## monoclinic GeSSe (space group P2$_{1}$/c)
r2SCAN results
volume: 27.5 A^3/atom

## GaS (space group R-3m)
MACE-MPA-0+D3(BJ) (machine-learned potential) results
volume: 22.1 A^3/atom
experiment: GaS (P63/mmc): volume 21.57 Å³/atom (diffraction)

## orthorhombic GaInMo$_{2}$O$_{8}$ (space group Imm2), under 7.5 GPa
r2SCAN results
volume: 11.0 A^3/atom

## cubic BInZr$_{3}$ (space group Pm-3m)
optB88-vdW results
volume: 20.4 A^3/atom

## orthorhombic Al$_{4}$InLa$_{2}$Sn$_{3}$ (space group Amm2)
MACE-MPA-0 (machine-learned potential) results
volume: 26.5 A^3/atom

## LiHg2BSe4 (space group I-4)
WC results
volume: 22.7 A^3/atom

## monoclinic AuCu$_{3}$In$_{5}$Sn$_{3}$ (space group Cm)
MACE-MPA-0 (machine-learned potential) results
volume: 23.1 A^3/atom

## tetragonal lithium gallium telluride (LiGaTe$_{2}$) (space group I4/mcm)
r2SCAN results
volume: 27.2 A^3/atom

## Co2CuAl3 (space group P4/mmm), +1.5% biaxial strain in the (100) plane
LDA results
volume: 11.6 A^3/atom

## tetragonal RhRu$_{2}$Ti$_{3}$ (space group P4/mmm)
r2SCAN results
volume: 14.5 A^3/atom

## cubic CaTe$_{4}$Y$_{3}$ (space group Pm-3m)
PBEsol results
volume: 28.5 A^3/atom

## tetragonal Ru$_{2}$TaV$_{3}$ (space group P4/mmm)
SG4 results
volume: 13.9 A^3/atom

## La2CoAg (space group P21/m)
r2SCAN results
volume: 25.4 A^3/atom

## tetragonal CuGdOSe (space group P4/nmm), +1.5% uniaxial strain parallel to [100]
r2SCAN results
volume: 16.8 A^3/atom

## monoclinic NiPd$_{2}$Y$_{8}$ (space group C2/m)
r2SCAN results
volume: 26.1 A^3/atom

## Mg14AlCrO16 (space group Pmmm)
r2SCAN+U results
volume: 9.4 A^3/atom

## rhombohedral GdNaO$_{2}$ (space group R-3m)
r2SCAN results
volume: 14.3 A^3/atom
experiment: GdNaO2 (I41/amd): volume 14.28 Å³/atom (diffraction)

## NbS2 (space group P63/mmc)
vdW-DF3-opt1 results
volume: 18.6 A^3/atom

## tetragonal In$_{2}$Li$_{5}$Mg (space group I4/mmm)
r2SCAN results
volume: 18.9 A^3/atom

## monoclinic PdPtS$_{4}$ (space group P2$_{1}$/c)
rVV10 results
volume: 20.4 A^3/atom

## tetragonal Nb$_{2}$VW$_{3}$ (space group P4/mmm)
rev-vdW-DF2 results
volume: 16.1 A^3/atom

## VAlGe (space group P4/nmm)
r2SCAN results
volume: 15.4 A^3/atom

## orthorhombic CdSSe$_{4}$Zn$_{4}$ (space group Imm2)
PBEsol results
volume: 22.7 A^3/atom

## triclinic HoPS$_{3}$Se (space group P-1)
r2SCAN+rVV10 results
volume: 24.3 A^3/atom